Computed values

Calculations on Ca3BN3 (P4/mmm) with r2SCAN yield a density of 2.82 g/cm³, an energy above competing phases of -53 meV/atom and a cohesive energy of 5.10 eV/atom.

With r2SCAN+rVV10, we obtain for a V2AlC(0001)/1T'-MoTe2(001) stack a work of separation of 2.02 J/m², a shortest distance across of 2.50 Å and a contact potential of 0.20 eV.

Calculations on Hf3Zr3MnBi2 (No. 189) with r2SCAN yield an elastic constant (C11) of 185 GPa, an elastic constant (C12) of 86.0 GPa, an elastic constant (C13) of 73.6 GPa, an elastic constant (C33) of 129 GPa and an elastic constant (C44) of 77.0 GPa.

Calculations on C14 Laves phase YbCd2 with r2SCAN yield a vibrational free energy (50 K) of 14 meV/atom, a vibrational free energy (100 K) of 5 meV/atom, a vibrational free energy (200 K) of -29 meV/atom, a vibrational free energy (298 K) of -75 meV/atom, a vibrational free energy (600 K) of -260 meV/atom and a vibrational free energy (1000 K) of -565 meV/atom.

With r2SCAN, we obtain for Gd2MgNiO6 (No. 14) a volume of 10.9 Å³/atom.

Calculations on wurtzite ZnS (P63mc) (+2.4% shear strain between [1-100] and [11-20]) with r2SCAN+D3(BJ) yield a calculated smallest direct gap of 2.824 eV. In experiments on unstrained ZnS (P63mc), the band gap is 3.87 eV.

Calculations on YAl3O6 (C2/c) with a fit to the RPA's screening (on r2SCAN's bands) yield an inverse range of the screening of 1.44 Å⁻¹.

Calculations on Sr9Co2Mn5O21 (No. 15) with r2SCAN+U yield a bulk modulus of 113 GPa.

Calculations on TiCo6Be2Ga3 (No. 71) with r2SCAN yield a density of 7.98 g/cm³, an energy above competing phases of 35 meV/atom, a cohesive energy of 4.35 eV/atom and a states at Fermi level of 0.27 per eV per atom.

Calculations on La4Pt9Al24 (No. 2) with r2SCAN yield a mean Bader charge (La) of 1.29 e and a mean Bader charge (Al) of 1.51 e.

Calculations on an ultrathin sheet of NaCN4H3O (No. 51) (2 layers) with MS1 yield a surface ionization energy of 6.76 eV.

Calculations on BaSrSi (No. 62) with HSE06 yield a calculated band gap of 0.35 eV.

Calculations on Cu2Ni3Se8 (C2/m) with r2SCAN yield a magnetic moment of 0.00 μB/atom.

With BEEF-vdW, we obtain for Mg2CdZn2O5 (No. 160) a hole mass (harmonic mean over directions) of 0.703 m_e.

With BEEF-vdW, we obtain for Al3P2As (No. 12) (C2/m order) a formation energy of -0.26 eV/atom.

With G0W0+BSE, we obtain for TiAs2O6ClF (No. 143) a binding energy of the lowest direct exciton of 1.426 eV, an energy of the lowest bright exciton of 5.261 eV and a refractive index at 589 nm with excitons of 1.785.